Calculated properties

1. Cd4SSe2Te [No. 25]: Stillinger-Weber (force field) bulk elastic modulus 51 GPa
2. P63/mmc Ti3Al(0001) on Fd-3m ZnRh2O4(111): r2SCAN+rVV10 with HSE06 band edges (remark: this method failed a lab check: a barrier's change between two metals on one substrate) Schottky barrier Φ_n 0.56 eV, Schottky barrier Φ_p 2.38 eV
3. Pt9Mn2Ta [No. 123]: r2SCAN magnitude of m_s(Mn) with SOC 4.14 Bohr magnetons, total spin magnetic moment with spin-orbit coupling 9.82 μB per formula unit
4. calcium ruthenium trioxide [No. 63], absolute temperature 600 K: r2SCAN lattice component of thermal conductivity (κ_l) 8.0 W/(m K), lattice contribution to thermal conductivity in the isotopically pure limit 8.0 W/(m K), κ_L at 100 nm grain size 6.4 W/(m K), lattice thermal diffusivity α_L 2.3 mm²/s, isochoric volumetric heat capacity 3.47 MJ/(m³ K), anharmonic linewidth/frequency (heat-capacity-weighted, %) 2.2
5. β-copper(I) gallium oxide: r2SCAN+rVV10 volume 11.7 Å3/atom [measured: volume 11.90 Å³/atom (293 K, diffraction)]
6. YZnIn [P-62m]: HSE06 (remark: doubtful: it includes the strain energy of another functional's geometry) formation energy -0.52 eV/atom
7. wurtzite cadmium monoxide [No. 186], -1% axial strain in the [11-20] direction: PET-OMat-S (machine-learned potential) strain energy per atom 0.333 meV per atom, uniaxial stress (tension positive) -0.646 GPa
8. glassy InSnMgSiOx (In:Sn:Mg:Si = 56:20:19:5): r2SCAN+rVV10 (remark: a learned potential made the glass; this method failed its lab check; its conductivities tend to be low) Allen-Feldman thermal conductivity at 600 K 0.878 W/(m K)